Calculated properties

Experiment gives PtGa2 (Fm-3m) a volume of 17.21 Å³/atom (diffraction). LAK predicts that fluorite-type PtGa2 has a volume per atom of 18.0 Å³ per atom.